hexagonal La2O3: theory against experiment

Lattice constant a: calculated: DFT-r2SCAN 3.935 Å; DFT (LDA) 3.883 Å; B3LYP 3.952 Å; DFT-PBEsol 3.905 Å; r²SCAN+D3 3.928 Å; vdW-DF3-opt2 3.924 Å; DFT-HSE06 3.919 Å; SCAN 3.921 Å; rev-vdW-DF2 3.928 Å; optB88-vdW 3.937 Å; DFT-PBE 3.938 Å; vdW-DF-cx 3.916 Å; PBE0 3.921 Å; optB86b-vdW 3.926 Å | expt.: 3.93 Å (powder X-ray diffraction); 3.939 Å (A-type); 3.937 Å (P-3m1 lanthanum oxide, powder XRD)
Formation energy: calculated: PBEsol+D3 -3.609 eV/atom; TPSS -3.466 eV/atom; DFT-HSE06 -3.512 eV/atom; PBE0 -3.553 eV/atom; rev-vdW-DF2 -3.594 eV/atom; r²SCAN+D4 -3.74 eV/atom; DFT-r2SCAN -3.683 eV/atom; r²SCAN+rVV10 -3.738 eV/atom; vdW-DF2 -3.828 eV/atom; optB88-vdW -3.7 eV/atom; DFT-PBEsol -3.485 eV/atom; DFT (LDA) -3.724 eV/atom; PBE+D3 -3.478 eV/atom; BLYP -3.548 eV/atom | expt.: -1790 kJ/mol, or -3.72 eV/atom (formation enthalpy, 298 K, thermochemical tables); -1793.7 kJ/mol, or -3.7181 eV/atom (formation enthalpy, A-type, 298 K)
Heat capacity at 300 K: calculated: DFT-r2SCAN 110.5 J/(K mol La2O3); r²SCAN, quasi-harmonic to first order, at constant pressure 111 J/(K mol La2O3); DFT-PBEsol 110.1 J/(K mol La2O3) | expt.: 108.78 J/(mol K) (heat capacity, 298 K)
Lattice constant c: calculated: AM05 6.064 Å; r²SCANh 6.123 Å; PBE+D3 6.101 Å; revPBE+D3 6.101 Å; PBE0 6.137 Å; DFT-r2SCAN 6.12 Å; DFT (LDA) 5.95 Å; DFT-PBEsol 6.036 Å; vdW-DF-cx 6.034 Å; SCAN 6.118 Å; MS2 6.079 Å; r²SCAN+rVV10 6.075 Å; DFT-HSE06 6.139 Å; vdW-DF3-opt2 6.078 Å | expt.: 6.136 Å (hexagonal, precipitate in Ti alloy)
Static dielectric constant: calculated: r²SCAN+D4 25.42; DFT (LDA) 24.08; revPBE 34.92; DFT-HSE06 26.4; PBE+D3(BJ)-ATM 27.64; DFT-PBE 30.64; PBEsol+D3(BJ) 23.69; r²SCANh 25.1; r²SCAN+D3(BJ) 24.86; DFT-r2SCAN 26.1; DFT-PBEsol 26.19 | expt.: 30 (approximate)
Thermal expansion at 300 K: calculated: r²SCAN, fully quasi-harmonic 14.4 10⁻⁶/K; DFT-PBEsol 12.6 10⁻⁶/K; DFT-r2SCAN 13.2 10⁻⁶/K; r²SCAN, quasi-harmonic to first order 13.2 10⁻⁶/K | expt.: 11.9 10⁻⁶/K (298 to 1053 K); 12 10⁻⁶/K (298 to 1273 K); 12.01 10⁻⁶/K (300 to 1273 K)
Electronic dielectric constant: calculated: PBEsol+D3(BJ) 4.918; r²SCAN shifted to the HSE06 gap 4.15; PBE+D3(BJ) 4.792; DFT-PBEsol 4.871; PBE+D3(BJ)-ATM 4.796; DFT-HSE06 4.16; DFT-PBE 4.754; r²SCAN+D3(BJ)-ATM 4.448; r²SCAN with independent particles and HSE06's gap 4.15; revPBE 4.726; DFT (LDA) 4.84; r²SCAN+D3(BJ) 4.465; DFT-r2SCAN 4.45; r²SCAN+D4 4.462 | expt.: 4 (refractive index squared)
Cohesive energy: calculated: DFT-PBE 6.96 eV/atom; DFT-r2SCAN 6.96 eV/atom; r²SCAN+rVV10 7.14 eV/atom | expt.: 7.04 eV per atom; 7.052 eV per atom (heats of formation); 6.98 eV per atom (atomization enthalpy at 298 K, from measured heats, thermochemical cycle)
Debye temperature: calculated: CHGNet 0.3.0 (machine-learned potential) 216.5 K; HISS 347.4 K; MACE-MPA-0 (machine-learned potential) 297.3 K; PET-MAD-S 1.6 (machine-learned potential) 285.6 K; DFT-HSE06 330.1 K; DFT-PBE 311.9 K; DFT-r2SCAN 335 K; AM05 359.1 K; PET-OMat-S (machine-learned potential) 309.3 K; SevenNet-l3i5 (machine-learned potential) 290.8 K; DFT-PBEsol 337.9 K | expt.: 433 K
Band gap: calculated: DFT-PBE 3.86 eV; DFT-PBEsol 3.78 eV; DFT-HSE06 5.29 eV; DFT-r2SCAN 4.24 eV; OFR2 3.85 eV; GW (G0W0 from PBEsol) 5.41 eV; PBE+SOC 3.84 eV; revPBE+D3 3.90 eV; MS1 4.23 eV; RPBE 3.89 eV; PBE0 6.08 eV; GW (G0W0 from PBE) 5.40 eV; GW (G0W0 from r²SCAN) 5.68 eV; DFT (LDA) 3.73 eV | expt.: 5.5 eV